Calculated properties

crystal & symmetry & system & theory & remark & result & lab value \\
\hline
La8RuZn2 & C2/m & - & r2SCAN meta-GGA & metallic, and in good metals electrons carry most of the heat & bulk over shear modulus 2.65; longitudinal sound speed 2.63 km/s; transverse sound speed 1.32 km/s; mean sound speed 1.48 km/s; Debye temperature 140 K; minimum lattice thermal conductivity 0.30 W/(m K) & - \\
Ag2CdSiS4 & Pc & - & r²SCAN+rVV10 & - & calculated band gap 1.85 eV & Ag2CdSiS4 (Pmn21): band gap 2.56 eV (powder, diffuse reflectance) \\
Pd4Ag & Immm & - & r2SCAN meta-GGA & - & resistivity times mean free path along worst axis 12.8 ×10⁻¹⁶ Ω m²; spin polarisation of current 23 % & - \\
BaY2NiO5 & Immm & calculated at 300 K & r²SCAN+U & - & cubic forces at classical thermal displacements percent of harmonic 14; four phonon percent of heat carrying phonons scattering 12; tunnelling percent of conductivity 15 & - \\
ZnInGeAs3 & Cm & Ge on In's site & HSE06 hybrid DFT & - & transition level above valence band (+1/0) 0.30 eV; transition level below conduction band (+1/0) 0.00 eV & - \\
YLuGe2 & Pbcm & 2:2 superlattice & HSEsol+SOC & - & density of states within about 0.4 eV of the Fermi level 0.376 states/eV per atom & - \\
Cs2CdZnCl6 & Fm-3m & - & r²SCAN+rVV10 shifted to the HSE06 gap & - & refractive index at long wavelengths 1.83; electronic permittivity 3.36; refractive index at 589 nm 1.87; Abbe number 29; onset of direct absorption at 1 per μm 3.53 eV; calculated onset above band gap 0.40 eV & - \\
Pd12PtBi3 & P4/mmm & - & r2SCAN meta-GGA & - & resistivity times mean free path along worst axis 50.6 ×10⁻¹⁶ Ω m² & - \\
CoNiSi2 & P2_1 & sheared by +3.6% between the [010] and [001] axes & r2SCAN meta-GGA & - & calculated band gap 0.00 eV & - \\
InTiVF6 & C2/c & - & r²SCAN+U & - & mean spins with what they induce (Ti) 1 μB; mean spins with what they induce (V) 3 μB & - \\
In0.125Ga0.875As0.8125P0.1875–In0.4375Al0.5625As0.1875P0.8125 heterointerface, pseudomorphic on GaAs(001) & - & - & HSE06 + SOC & - & electron barrier from the first layer into the second 0.197 eV; hole barrier from the first layer into the second 0.607 eV; calculated first layer's gap 1.30 eV; calculated second layer's gap 2.11 eV & - \\
CuCoV4O12 & P1 & - & r²SCAN+U & - & isochoric specific heat at 298 K 0.634 J/(g K) & - \\
Ti5Ta2Rh & Fmm2 & - & r2SCAN meta-GGA & - & resistivity times mean free path along worst axis 9.44 ×10⁻¹⁶ Ω m² & - \\
CuAgHgSiSeTe3 & P1 & - & HSE06 hybrid DFT & - & volume 28.4 Å³/atom & - \\
Pd7Bi2SbAs2 & I4/mmm & - & r2SCAN meta-GGA & - & absorption of a small sphere in water (400 to 700 nm) 18 μm²/μm³; absorption of a small sphere in water (700 to 1350 nm) 3.8 μm²/μm³ & - \\
Mg2HgZn2Se5 & R3m & - & MVS & - & calculated band gap 1.92 eV & - \\